First-principles data

Compound; Space group; Functional; Bulk elastic modulus [GPa]; lab value
KAg3Cl4; Pm-3m, #221; GGA-PBE; 34; -
TlEuS2; R-3m, #166; r2SCAN meta-GGA; 42; -
hexagonal TiB2; -; GGA-PBEsol; 266; bulk modulus 260 GPa (powder, high-pressure X-ray diffraction)
Ga2PSb; P-4m2, #115; GGA-PBEsol; 64; -